{"formula": "SrYGe3", "sg": "Cmcm, orthorhombic", "xc": "DFT (r2SCAN)", "cell volume per atom [Å³ per atom]": 24.6}
{"formula": "La3In2Al2", "sg": "C2/m, monoclinic", "xc": "DFT (r2SCAN)", "cell volume per atom [Å³ per atom]": 29.8}
{"formula": "Cs5Pt2At", "sg": "I4/mcm, tetragonal", "xc": "DFT (r2SCAN)", "cell volume per atom [Å³ per atom]": 46.6}
{"formula": "RbBaP3O9·3H2O", "sg": "P-1, triclinic", "xc": "r2SCAN0", "cell volume per atom [Å³ per atom]": 12.5}
{"formula": "Ra2AgIO6", "sg": "Fm-3m, cubic", "xc": "DFT (r2SCAN)", "cell volume per atom [Å³ per atom]": 15.8}
{"formula": "LaCeAl2O6", "sg": "R32, rhombohedral", "xc": "r2SCAN+U", "cell volume per atom [Å³ per atom]": 10.8}
{"formula": "MgCuLa", "sg": "P-62m, hexagonal", "xc": "optB86b-vdW", "cell volume per atom [Å³ per atom]": 24.5}
{"formula": "Rb4Sm3NpS8", "sg": "R-3m, rhombohedral", "xc": "r2SCAN+rVV10", "cell volume per atom [Å³ per atom]": 28.3}
{"formula": "In4BP3Sb2", "sg": "Cm", "xc": "DFT (PBEsol)", "cell volume per atom [Å³ per atom]": 25.2}
{"formula": "Mg2Ta8V3Be36C30", "sg": "P4/mmm, tetragonal", "xc": "DFT (r2SCAN)", "cell volume per atom [Å³ per atom]": 8.1}
{"formula": "Eu2FeH6", "sg": "Fm-3m", "case": "-1% biaxial strain in the (001) plane", "xc": "LC-ωPBE", "cell volume per atom [Å³ per atom]": 10.7}
{"formula": "YPd2Ge", "sg": "Pnma, orthorhombic", "xc": "DFT (r2SCAN)", "cell volume per atom [Å³ per atom]": 18.2}
{"formula": "SnF3", "sg": "C2/m", "xc": "rVV10", "cell volume per atom [Å³ per atom]": 13.4}
{"formula": "LiSc2Pt2", "sg": "Immm, orthorhombic", "xc": "DFT (r2SCAN)", "cell volume per atom [Å³ per atom]": 17.7}
{"formula": "RbMgBiCl6", "sg": "P312, trigonal", "case": "at 1.5 GPa", "xc": "PBEsol+D3(BJ)", "remark": "doubtful: it relaxed to a cell whose proportions differ from the given one's by over 8%", "cell volume per atom [Å³ per atom]": 27.7}
{"formula": "C3H6ClN3", "sg": "P21/c, monoclinic", "xc": "r2SCAN+rVV10", "cell volume per atom [Å³ per atom]": 10.2, "experimental value": "volume 10.74 Å³/atom (293 K, diffraction)"}